Formula; Symmetry; Case; lab value; Theory; Result
WC-type molybdenum monocarbide; -; Mg atom occupying a Mo lattice site (Mg_{Mo}), 1 out of 18; -; r²SCAN; "lattice constant a 2.924 Å; lattice constant c 2.810 Å; mean distance from the doped site to its 6 nearest neighbours 2.295 Å; change in volume per atom 0.563 %"
cubic platinic oxide (PtO₂); Pa3̄; -; PtO2 (P-3m1): density = 10.2 g/cm³; r²SCAN; "lattice constant a 4.933 Å; density 12.57 g/cm³; mean distance to the nearest neighbour 2.016 Å; shortest distance from O to its first shell of neighbours 2.016 Å; longest distance from O to its first shell of neighbours 2.016 Å"
B1 vanadium(IV) carbide; -; -; a = 4.166 Å (B1 (NaCl)), density = 5.77 g/cm³ (specific gravity); PBEsol; "lattice constant a 4.116 Å; density 5.997 g/cm³; mean distance to the nearest neighbour 2.058 Å; shortest distance from V to its first shell of neighbours 2.058 Å; longest distance from V to its first shell of neighbours 2.058 Å"
cubic cadmium monoxide (CdO); Fm3̄m; Br atom occupying an O lattice site (Br_{O}), 1 out of 16; -; r²SCAN; "lattice constant a 4.809 Å; mean distance from the doped site to its 6 nearest neighbours 2.634 Å; change in volume per atom 5.452 %"
pyrochlore Lu₂V₂O₇; -; ferromagnetic configuration; Lu2V2O7 (cubic, Fd-3m): a = 9.923 Å; r²SCAN; "lattice constant a 9.919 Å; density 7.674 g/cm³; mean distance to the nearest neighbour 1.991 Å"
GdFeO3-type barium zirconium trisulfide; -; -; a = 7.06, b = 9.981, c = 7.025 Å (on the paper's own axes); revPBE+D3; "lattice constant a 7.058 Å; lattice constant b 9.932 Å; lattice constant c 6.940 Å"
hexagonal uranic oxide (UO₃); P6/mmm; -; UO3 (α, hexagonal, P-3m1): density = 8.34 g/cm³ (X-ray); r²SCAN; "lattice constant a 3.893 Å; lattice constant c 4.116 Å; density 8.790 g/cm³; mean distance to the nearest neighbour 2.153 Å"
β′-Mg₉Si₅; -; Hf atom occupying a Mg lattice site (Hf_{Mg}) (11-fold site), 1 out of 18; -; r²SCAN; "lattice constant a 7.155 Å; lattice constant c 12.23 Å; mean distance from the doped site to its 11 nearest neighbours 3.043 Å; change in volume per atom -0.842 %"